DFT results

1. potassium monoferrite (Pbca, no. 61): rev-vdW-DF2 formation energy -1.66 eV/atom; vs experimental value: formation enthalpy -691 kJ/mol (298 K, thermochemical tables)
2. Ti3S4Te2 (P-3m1), -2.25% biaxial strain in the (0001) plane: r²SCAN+D3(BJ) density of states within about 0.2 eV of the Fermi level 0.363 states/eV per atom, energy relative to the unstrained cell 10.34 meV/atom, mean in-plane stress, positive in tension -3.490 GPa